DFT results

rock salt magnesium monosulfide; PBE+D3; theoretical band gap Eg 2.77 eV
4H-gold (space group P6₃/mmc); PET-OMat-S (machine-learned potential); V/N 18.0 Å3/atom [experiment: Au (Fm-3m): volume = 16.88 Å³/atom (293 K, diffraction)]